With DFT (r2SCAN), we obtain for Y2Pt3Si (P21) a mass per unit volume of 11.37 g cm⁻³, a decomposition energy ΔEd (compound minus competing phases) of 37 meV atom⁻¹, a cohesive energy of 6.26 eV/atom and a DOS at EF of 0.26 per eV per atom.

With r2SCAN+rVV10, we obtain for NbSe3 (Immm) a width of the energy window where the principal components of Re ε differ in sign of 0.55 eV, a CIELAB chroma of 8, a CIELAB lightness of 64, an a* value of 8, a b* value of -2 and a lowest principal plasma energy of 1.79 eV.

With DFT (r2SCAN), we obtain for Bi₂CuMnO₆ (P2₁/c) a max. atomic moment of 2.50 Bohr magnetons, a Js of 0.20 T and a Fermi-level spin polarization magnitude of 100 %.

With DFT-PBE, we obtain for Mn3Co3NiSn (Pmm2) a total magnetic moment per atom of 1.75 μB/atom.

Calculations on FeIn₂O₄(OH) (P3m1) with r2SCAN+rVV10 yield a mass per unit volume of 6.01 g cm⁻³, a decomposition energy ΔEd (compound minus competing phases) of 37 meV atom⁻¹ and a cohesive energy of 4.68 eV/atom.

Calculations on Ti₂MnRh₅B₂ (P4/mbm) with DFT (r2SCAN) (remark: the magnetic order is undecided) yield a max. atomic moment of 3.92 Bohr magnetons, a Js of 0.40 T, a Fermi-level spin polarization magnitude of 10 % and an energy of the lowest non-ferromagnetic order relative to the ferromagnetic state of 3 meV per magnetic atom.

With r2SCAN, from the Fermi surface, we obtain for Li2BiSb (Fm-3m) a mean plasma frequency of 9.81 eV.

Calculations on AlB2-type titanium diboride with MACE-MPA-0 (machine-learned potential) yield a cell volume per atom of 8.5 Å^3/atom. Experimentally, TiB2 (P6/mmm) has a volume of 8.55 Å³/atom (diffraction).

With AM05, we obtain for HfZrBSi (P4/mmm) (on the lattice of HfZrCSi) a calculated energy gap of 0.00 eV.

With PBE against the same mixture, we obtain for LaPt₂Si (Cmcm) (compare: mixture) a formation energy from competing phases (GGA-PBE) of -34 meV atom⁻¹.

With PET-OMAD-S (machine-learned potential), we obtain for HfZr3 (P63/mmc) (-1.6% biaxial strain in the (0001) plane) a cell volume per atom of 21.9 Å^3/atom.

Calculations on cubic diamond (carbon) (-0.8% uniaxial strain along [001]) with GLLB-SC yield a hole effective mass (harmonic mean over directions) of 0.334 mₑ. When unstrained C (diamond, Fd-3m) is measured, the hole mass is 0.75 m_e (298 K).